First-principles data

tetragonal NaBa₄Ga₂B₈O₁₈Br₃ [P4₂nm] by DFT-r2SCAN -> hull distance 0.0 meV per atom, cohesive energy 6.01 eV/atom, volumetric mass density 4.25 g/cm3
monoclinic C₁₂H₁₂S₄ [P2₁/c], pressurized to 6 GPa by r²SCAN+D3(BJ) (remark: without LO-TO splitting) -> top zone-centre optical mode 3156 1/cm
rhombohedral KPrTe₂ [R3̄m] by r²SCAN+rVV10 -> mean atomic volume 37 Å^3/atom [observed: volume = 37.21 Å³/atom (diffraction)]
trigonal La₂Pd₄InSn [P3̄m1] by DFT-r2SCAN -> electron occupation of the 5p subshell per tin atom 2.8, mean energy of the filled tin 5p states measured from the Fermi level -2.72 eV